Simulation summary

[r²SCAN] LaYRh2 (space group Amm2): average volume per atom = 22.3 A^3/atom
[PET-OMAD-S (machine-learned potential)] AlSc4InN6 (space group P3m1): lowest zone-centre optic mode frequency (negative when imaginary) = 89.82 cm^-1, direction-averaged lattice contribution to the thermal conductivity at 300 K = 10.15 W/m-K, in-plane (⊥ c) lattice thermal conductivity at 300 K = 11.29 W/m-K, lattice thermal conductivity parallel to c (300 K) = 7.877 W/m-K, lattice thermal conductivity (κxx + κyy + κzz)/3 at 300 K with one isotope per element = 10.16 W/m-K
[r²SCAN] NiPt2Ag (10-11) (space group R-3m), half a plane of Ni termination above Pt: local magnetic moment of the topmost Ni atoms = 1.02 Bohr magnetons
[r²SCAN and HSE06] La2CuTiO6 (space group P2_1/c): ωLO,max = 699 cm^-1
[r²SCAN] Zr2TiPd4As4 (001) (space group Pm), half a plane of As termination above Zr: WF = 4.83 eV
[SCAN] Pb2ZrTiO6 (space group Cm): computed Eg^dir = 3.196 eV
[G0W0 from r²SCAN (with r²SCAN's spin-orbit coupling added)] HgCdSeS (space group R3m): computed direct QP gap (G₀W₀+SOC) = 0.53 eV, lowest direct bandgap relative to the fundamental bandgap (one-shot GW with spin-orbit interaction) = 0.00 eV
[r²SCAN] Co2Pt2Rh3 (space group R3m), on the lattice of Co2Pt2Cu3: net magnetic moment μ = 0.73 μB/atom
[diffusion Monte Carlo on cohesion (with LDA's fixed nodes, against r²SCAN+rVV10)] trigonal Se (space group P3121): DMC correction to the cohesive energy = -0.28 eV per atom
[r²SCAN+SOC] TiFe2Pt (space group P4/mmm): orbital moment of Pt for c-axis magnetisation = 0.045 Bohr magnetons, mL(Pt) with spins along the a direction = 0.042 Bohr magnetons
[r²SCAN] YbP5O14 (space group C2/c): average volume per atom = 12.7 A^3/atom
[r²SCAN] BaZrO3 (space group Imma): bulk/shear modulus ratio = 1.63, longitudinal sound velocity = 6.76 km s⁻¹, S-wave velocity VS = 3.93 km s⁻¹, average sound velocity = 4.36 km s⁻¹, characteristic Debye temperature Θ = 528 K, κ_min = 1.3 W/m-K [measured: BaZrO3 (Pm-3m): Debye temperature = 544 K (from elastic constants, ultrasonic pulse echo)]
[HSE] Cr2Ir (space group Cmcm), +3.38% shear strain between [100] and [010]: lowest zone-centre optic mode frequency (negative when imaginary) = 88.12 cm^-1
[r²SCAN] La2TiO5 (210) (space group Pnma): surface energy per unit area = 0.66 J/m2
[r²SCAN+SOC] Cu3TeS3F (space group R3m): r2SCAN Eg w/ SOC = 0.57 eV
[HSE] Ta2RuPtSn2 (space group I-42d), Va_Sn defect: trap level Et − Ev (2-/-) = 0.92 eV, trap depth Ec − Et (2-/-) = 0.53 eV, trap level Et − Ev (3-/2-) = 1.22 eV, trap depth Ec − Et (3-/2-) = 0.23 eV, trap level Et − Ev (4-/3-) = 1.36 eV, trap depth Ec − Et (4-/3-) = 0.09 eV